{"formula": "CsCuS4", "sg": "P212121, no. 19", "xc": "r2SCAN and r2SCAN+rVV10", "static ε_r": 6.9}
{"formula": "CrON", "sg": "C2/m, no. 12", "xc": "r2SCAN and PBEsol+U", "static ε_r": 23.1}
{"formula": "La2SiO4(CN2)", "sg": "P21/c, no. 14", "xc": "r²SCAN", "static ε_r": 15.4}
{"formula": "CsSmMnSe3", "sg": "Cmcm, no. 63", "xc": "r2SCAN+rVV10 and HSE06", "static ε_r": 10.1}
{"formula": "Al4PAsSb2", "sg": "Pmm2, no. 25", "xc": "PBEsol", "remark": "doubtful", "static ε_r": 12.5}
{"formula": "Be2PN3", "sg": "Cmc21, no. 36", "xc": "PBEsol", "static ε_r": 8.9}
{"formula": "Sr3CdIn6O12Te", "sg": "R3m, no. 160", "xc": "PBEsol", "remark": "doubtful", "static ε_r": 9.8}
{"formula": "CdZnS2", "sg": "P3m1, no. 156", "xc": "r²SCAN", "static ε_r": 8.9}
{"formula": "GaNbO4", "sg": "C2/m, no. 12", "case": "+0.75% biaxial strain in the (001) plane", "xc": "r²SCAN", "static ε_r": 16.1}
{"formula": "RbZnInBr6", "sg": "P312, no. 149", "xc": "r²SCAN", "static ε_r": 7.7}
{"formula": "Bi2Se3", "sg": "C2/m, no. 12", "xc": "r2SCAN and r2SCAN+rVV10", "static ε_r": 44.8, "experiment": "Bi2Se3 (rhombohedral tetradymite, R-3m): static permittivity = 113 (in the basal plane)"}
{"formula": "Sr2Sc2Si2PN5", "sg": "P1", "xc": "r²SCAN", "static ε_r": 17.8}
{"formula": "Mg4GeTe3S2", "sg": "Cm, no. 8", "case": "on the lattice of Mg4GeSe3S2", "xc": "PBEsol", "remark": "doubtful", "static ε_r": 47.2}
{"formula": "InAlGa2O6", "sg": "Cm, no. 8", "xc": "PBEsol", "static ε_r": 11.2}
{"formula": "Cd3Zn3S2Se4", "sg": "P3m1, no. 156", "xc": "PBEsol", "remark": "doubtful", "static ε_r": 10.4}
{"formula": "MgLuAlO4", "sg": "Imma, no. 74", "xc": "PBEsol", "static ε_r": 12.6}